CaCl6CsIn [P312] by r²SCAN+rVV10 => average electron effective mass 0.97 m0
CaSb2RuO6 [R3], -4.5% uniaxial strain along [0001], other dimensions held by PBEsol => density of states within about 0.2 eV of the Fermi energy 0.454 states/eV per atom, electron spin polarization in an energy window around E_F -73.85 %, largest single-site spin moment (m_max) 1.069 μB, total energy per atom referenced to zero strain 4.690 meV/atom, uniaxial stress σ (positive in tension) -2.593 GPa
AlCo3Ga2 [P4/mmm] by r2SCAN => magnetic moment 0.0 Bohr magnetons per atom
La3SnC [Pm-3m] by r2SCAN => stiffness matrix element C11 136 GPa, stiffness matrix element C12 30.2 GPa, stiffness matrix element C44 38.4 GPa
MnV5Cr2 [I4/mmm], on the lattice of TiV5Cr2 by SevenNet-l3i5 (machine-learned potential) => incompressibility 149 GPa
AgGa2InLa [I-4m2] by r2SCAN => ε_2^inter(3 eV) 15, ε_2^inter(5 eV) 7.3
Cr4Nb2Si5 [Ibam] by r2SCAN (remark: One compound that might be among its lowest competing phases, Nb3Cr8Si8 (from the Materials Project, space group Pnma, with 76 atoms in its primitive cell), went uncalculated, so the energy above the hull may be too low) => energy above the hull (EAH) 0.0 meV/atom
As3Ca2GePd4 [P-4m2] by r2SCAN => 4s orbital population per As atom (occupied states) 1.7, centroid of the occupied As 4s PDOS (E_F = 0) -11.48 eV, 4p orbital population per As atom (occupied states) 3.9, centroid of the occupied As 4p PDOS (E_F = 0) -3.71 eV
Zn4GaAl7 [P3m1] by r2SCAN => r2SCAN electron-phonon resistivity at room temperature in the lowest-resistivity direction 4.79 micro-ohm cm, r2SCAN electrical resistivity anisotropy ratio (max/min) 1.12, ρ_ph(77 K) from Ziman's formula with r2SCAN 0.77 micro-ohm cm, temperature coefficient of the phonon-limited resistivity at room temperature in r2SCAN 0.371 % per K, τ_Drude (300 K, r2SCAN) 8.9 fs, plasma energy ħω_p (r2SCAN) 10.33 eV
GaLaNPd [P4/nmm] by r2SCAN => ħω_p 4.29 eV, v_F,rms 6.31 ×10⁵ m/s, product of resistivity and mean free path 17.8 ×10⁻¹⁶ Ω m², minimum plasma frequency 3.87 eV, maximum Drude plasma frequency 4.48 eV, product of resistivity and electron mean free path along the most favourable axis 16.6 ×10⁻¹⁶ Ω m²
GaNi4Ti [C2/m] by r2SCAN => 4p orbital population per Ga atom (occupied states) 2.7, centroid of the occupied Ga 4p PDOS (E_F = 0) -3.97 eV
Cs2Cu2Te3 [P-1] by HSE06 => computed lowest direct bandgap 1.31 eV, bandgap calculated with spin–orbit coupling (SOC) 0.94 eV, computed SOC-corrected minimum direct gap 1.19 eV
Co2Ir3Rh3 [Immm] by r2SCAN => volume per atom 13 A^3/atom
dysprosium orthoniobate (DyNbO4) [I41/a], N_O defect, in the growth that favours it most by r²SCAN with HSE06 band edges (remark: further charges may be stable) => formation energy with the Fermi level at midgap 1.83 eV
CaSb4Te7 [P-3m1] by HSE06 => computed bandgap energy 0.5 eV
RuY2Zn16 [R3m] by r2SCAN => reflectance at 450 nm 56 %, reflectance at 550 nm 61 %, reflectance at 633 nm 62 %, reflectance at 650 nm 63 %
silver pyrotungstate (Ag2W2O7) [Cmc21] by HSE06 => magnetic moment 0.0 Bohr magnetons per atom
GeO8SiZr2 [I-4m2] by r2SCAN => ε_s 14
CuGe2P3 [Cc], temperature: 600, bands: hse06, carriers: electrons, doping: 19 by r²SCAN's bands fitted to HSE06's (with spin-orbit coupling) => HSE06+SOC band gap of the bands used 0.64 eV
delta-lanthanum metaborate by r2SCAN => mean Bader effective charge Q_B of La 2.27 e, mean Bader effective charge Q_B of B 2.44 e, mean Bader effective charge Q_B of O -1.60 e
monoclinic PbTi3O7(001)/thortveitite-type In2Si2O7(110) junction by r²SCAN+rVV10 with HSE06 band edges => valence band offset E_v(PbTi3O7) − E_v(In2Si2O7) 1.49 eV, conduction band offset E_c(PbTi3O7) − E_c(In2Si2O7) -0.00581 eV
Pd3W [I4/mmm], +2% uniaxial strain along [110], other dimensions held by HSE06 => lowest ω_opt(Γ) (< 0 if imaginary) 102.5 1/cm
K2MoO9P2 [C2/c], at 300 K by r2SCAN => grain-interior phonon thermal conductivity parallel to a at 100 nm grain size 0.59 W m⁻¹ K⁻¹, intragrain lattice thermal conductivity along b for a grain size of 100 nm 0.54 W m⁻¹ K⁻¹, c-axis lattice thermal conductivity of a single 100 nm grain 1.1 W m⁻¹ K⁻¹
Pt2Se7TeZr2 [P3m1] by rVV10 => volume per atom 25 A^3/atom